First-principles data

Q: What does DFT-r2SCAN give for YAcF6 (P4_2/m, no. 84)?
A: The atomic volume is 15 Å³/atom.

In experiments on unstrained Ta2O5 (Pmmm), the volume is 12.73 Å³/atom (diffraction).
Task: estimate the PET-OMAD-S+D3(BJ) (machine-learned potential) result for Ta2O5 (Pbam, no. 55) (-2% uniaxial strain parallel to [100]).
Answer: atomic volume 17 Å³/atom